At the PBE+D3(BJ) level, a 2D slab of copper tin oxide (CuSnO2) [P4mm] (2-layer slab) shows a cleavage energy of 0.39 J/m2.
At the r2SCAN level, ordered In0.5Sc0.5N [P3m1] shows a volume of 15.0 Å³/atom.
According to full matrix elements in PBEsol, on HSE06's bands, CsCl-type CsH [Pm-3m] (carriers: holes) has a hole mobility from full matrix elements of 110 cm²/(V s).
According to r²SCAN+rVV10, from the Fermi surface, Co3Ge2Si [P6/mmm] has a mean plasma frequency of 5.19 eV.
According to PBE, a (105)-oriented Ir2SiB2 surface [I4/mmm] has a work function of 5.02 eV.
According to r2SCAN, magnesium iridium hydride (MgIrH3) [P-3m1] has a formation energy of -0.12 eV/atom.
At the r2SCAN level, CuGe4P3 [C2221] shows a density of 4.64 g/cm³, a cohesive energy of 3.78 eV/atom and a states at Fermi level of 0.009 per eV per atom.
Measurements on RuSc (Pm-3m) find a volume of 16.43 Å³/atom (diffraction). According to PBEsol, B2 RuSc [Pm-3m] has a volume of 15.9 Å³/atom.
In the lab, Nb4FeSe8 (P63/mmc) shows a band gap of 0 eV (metallic, no gap). At the LDA level, Nb4FeSe8 [C2/m] shows a theoretical band gap of 0.00 eV.
According to LDA, scandium lead carbide (Sc3PbC) [Pm-3m] has a lowest optical phonon at the zone centre (negative if imaginary) of 129.0 cm⁻¹.
According to HSE06+D3, HgIF [I2_12_12_1] has a formation energy of -0.85 eV/atom.
At the HSE06 level, NO2F6Cl [Cmc2_1] shows a theoretical least direct gap of 5.29 eV.
As measured, ZrAg (P4/nmm) at ambient pressure has a volume of 19.85 Å³/atom (diffraction). According to optB88-vdW, B11 ZrAg [P4/nmm] (at 3 GPa) has a volume of 19.7 Å³/atom.
Experimentally, Li2MoO4 (R-3) has a density of 3.03 g/cm³ (single crystal). According to r2SCAN, lithium molybdenum oxide (Li2MoO4) [I-42m] has a density of 3.10 g/cm³, an energy above competing phases of 60 meV/atom and a cohesive energy of 5.14 eV/atom.
In the lab, Na2O2 (P-62m) shows a volume of 12.48 Å³/atom (diffraction). At the r²SCAN+rVV10 level, sodium oxide (Na2O2) [P4/mbm] shows a volume of 13.0 Å³/atom.
At the LDA level, As_Te (site 3 of 4) in ordered W0.75Mo0.25SeTe [Pm] (1/8 substitution) shows a theoretical gap between filled and empty levels of 0.000 eV.
At the r²SCAN+U level, calcium nickel oxide (Ca2Ni3O8) [C2/m] shows a volume of 11.1 Å³/atom.
According to r2SCAN, europium beryllium silicide (Eu2BeSi3) [Fmmm] has a shear modulus of 61.7 GPa and a Young's modulus of 144 GPa.
According to PBEsol, TiTaC [R3m] has a density of states within about 0.2 eV of the Fermi level of 0.665 states/eV per atom, a mean Fermi velocity of 3.639 10⁵ m/s, a shear modulus (Hill average) of 45.43 GPa, a Young's modulus (Hill average) of 126.6 GPa, an elastic constant C11 of 364.8 GPa and an elastic constant C12 of 137.8 GPa.
According to r2SCAN, delta-NiIn [Pm-3m] has a bulk modulus of 137 GPa.
According to PBEsol, harmonic, lithium lanthanum sulfide (LiLa3S4) [Pm-3m] (element: Li) has a lowest optical phonon at Γ (negative if imaginary) by PBEsol of -11 cm⁻¹, a highest phonon at Γ without the LO shift by PBEsol of 276 cm⁻¹, a lowest phonon among the waves that double the cell (negative if imaginary) by PBEsol of -13 cm⁻¹ and a top of the phonon spectrum by PBEsol of 287 cm⁻¹.
According to PBE, PdGeF8 [Imm2] has a net magnetic moment of 0.00 μB/atom.
At the PBEsol level, the W-Mo-Ru compound WMo2Ru [Fm-3m] shows a formation energy of 0.20 eV/atom.
As measured, SiC (F-43m) at ambient pressure has a volume of 10.35 Å³/atom (diffraction). According to PET-OMAD-S (machine-learned potential), 3C-SiC [F-43m] (external pressure of 4 GPa) has a volume of 10.2 Å³/atom.